Crystal	Symmetry	System	Theory	Calculated band gap [eV]	measured
RbNaTeCl6	P312	-	hybrid DFT (HSE06)	3.9	-
ThGeH	P-6m2	-	DFT-PBE	0.0	-
Li6Ba	P4/mmm	-	DFT (r2SCAN)	0.0	-
Al2BSb3	P3m1	-	BLYP	0.0	-
Fe3NiN	Pm-3m	-	DFT-PBE	0.0	-
BiMg2O2(PO4)	Cmcm	-	hybrid DFT (HSE06)	5.1	-
CsMo3O8	P-3m1	-	hybrid DFT (HSE06)	2.1	-
WMoS2Se2	Pm	2D slab, 2 monolayers	PBE0@PBE	2.2	WMoS2Se2 (alloy, P63/mmc): optical gap = 1.74 eV (nanostructure, UV-Vis absorbance)